Calculated properties

Al4Ga2P3Sb3 (space group P3m1), in the Ga2Al4P3As3 lattice by HISS => theoretical band gap 0.66 eV
thallium formate (TlHCO2) (space group Pnna) by DFT (r2SCAN) => isochoric specific heat at 298 K 0.313 J/(g K)
As2LiO7Sc (space group C2) by DFT (r2SCAN) => electron mass (at 10° from [10−1]) 0.45 m_e, electron mass (at 9° from [101]) 0.67 m_e, electron mass (along b) 0.87 m_e
BrSbZn2 (space group P-4m2) by PET-OMAD-S (machine-learned potential) => elastic constant C44 20.77 GPa, Poisson's ratio (Hill average) 0.275, longitudinal speed of sound in a polycrystal 3.351 km/s, transverse speed of sound in a polycrystal 1.867 km/s, elastic Debye temperature 205.4 K
bismuth uranate (Bi2UO6) (space group Pca2_1) by hybrid DFT (HSE06) => theoretical least direct gap 3.44 eV
BaLaO5Ti2 (space group P4/mmm) by r2SCAN+U => magnetic moment 0.00 μB/atom
Ge3Te4 (space group R-3m), temperature: 300 by Boltzmann equation in the hybrid HSE06+D3 (remark: without scattering by electrons; metallic, and in good metals electrons carry most of the heat; the lattice part leaves out scattering by electrons, so may be too high) => mean lattice thermal conductivity at 300 K by the Boltzmann equation in HSE06 2.67 W/(m K), lattice thermal conductivity in its worst direction at 300 K by the Boltzmann equation in HSE06 1.37 W/(m K), ratio of the best direction's lattice thermal conductivity to the worst's at 300 K by the Boltzmann equation in HSE06 2.42
amorphous 90ZrO2·10HfO2 by DFT (r2SCAN) (remark: a learned potential made the glass) => static dielectric constant 25.274
orthorhombic perovskite strontium hafnate (space group Pnma), conduction-band electrons by r2SCAN+SOC => Seebeck coefficient at 600 K (doping 1e+18 per cm³) -611 μV/K, Seebeck coefficient at 600 K (doping 1e+19 per cm³) -414 μV/K, Seebeck coefficient at 600 K (doping 1e+20 per cm³) -228 μV/K, Seebeck coefficient at 600 K (doping 1e+21 per cm³) -93 μV/K
O6SnSrTl2 (space group R3) by hybrid DFT (HSE06) => theoretical least direct gap 1.52 eV, theoretical band gap with spin-orbit coupling 1.47 eV, theoretical least direct gap with spin-orbit coupling 1.49 eV
Cu6NbVSe8 (space group P-42m) by DFT (r2SCAN) => bulk over shear modulus 1.60, longitudinal sound speed 3.63 km/s, transverse sound speed 2.12 km/s, mean sound speed 2.35 km/s, Debye temperature 249 K, minimum lattice thermal conductivity 0.55 W/(m K)
Cl6Cs2GaY (space group P2_1/c) by r2SCAN+rVV10 => electrons per atom (filled shells, Cl 3p) 5.5, band centre from the valence band top (filled shells, Cl 3p) -2.55 eV
CuKS (space group Pnma), Cl_S center by r2SCAN+rVV10 with HSE06 band edges => transition level above valence band (+1/-1) 1.85 eV, transition level below conduction band (+1/-1) 1.09 eV
Cd2GeP4Sn (space group I-4), Al_Ge center, at the allowed chemical potentials that minimize its formation energy by r2SCAN with HSE06 band edges => formation energy with Fermi level in mid gap 0.23 eV
Ni4Pd (space group C2/m) by DFT (r2SCAN) => lattice constant a 8.375 Å, lattice constant b 2.576 Å, lattice constant c 6.203 Å, density 9.811 g/cm³, mean distance to the nearest neighbour 2.453 Å, β of the conventional cell 120.3 °
Fe2(C2O4)(HPO4)2·2H2O (space group P-1) by r2SCAN+U+rVV10 => volume 10.1 Å³/atom [lab value: volume 10.45 Å³/atom (293 K, diffraction)]
Ag7Ga3 (space group C2/m) by DFT (r2SCAN) => elastic constant (C11) 135 GPa, elastic constant (C12) 87.2 GPa, elastic constant (C13) 66.0 GPa, elastic constant (C22) 110 GPa, elastic constant (C23) 84.9 GPa, elastic constant (C33) 133 GPa
Br2Cl6I3Sb (space group P-1) by r2SCAN+rVV10 => field gradient Vzz (Sb) 7.62 ×10²¹ V/m², field gradient's asymmetry (Sb) 0.85, quadrupole coupling size (Sb) 100 MHz, highest NQR line (Sb) 27.1 MHz, field gradient Vzz (Br) 86.0 ×10²¹ V/m², field gradient's asymmetry (Br) 0.06
Au3CaLa (space group Cmcm) by DFT (r2SCAN) => width of hyperbolic range 0.00 eV, mean interband ε2 from 800 to 2500 nm 38
Co2(TeO3)F2 (space group Pnma) by r2SCAN+U => hole mass (along b) 3.9 m_e, hole mass (along a) 9.7 m_e, hole mass (along c) 12 m_e
FeTi4 (space group I4/m), ε_biax = +1.6% in the (001) plane by EAM (force field) => volume 16.3 Å³/atom
monoclinic zirconia (space group P2_1/c), Sc_Zr-Nb_Zr complex by hybrid DFT (HSE06) => binding energy (positive if they attract) (Fermi level at mid-gap) 0.27 eV, binding energy (positive if they attract) (Fermi level at the conduction band's bottom) -0.15 eV, binding energy (positive if they attract) (between neutral defects) 3.47 eV
4H-tin disulfide, Mo_Sn center, 1 out of 8 by rVV10 (remark: doubtful: the moment doesn't fit the electron count, so bands are partly filled on this k-mesh) => theoretical gap between filled and empty levels 0.000 eV
Y5Al2Sb (space group I4/mcm), (001) surface, ending in half a plane of Sb over 2 Y by DFT (r2SCAN) => tensile surface stress averaged over directions 0.6 N/m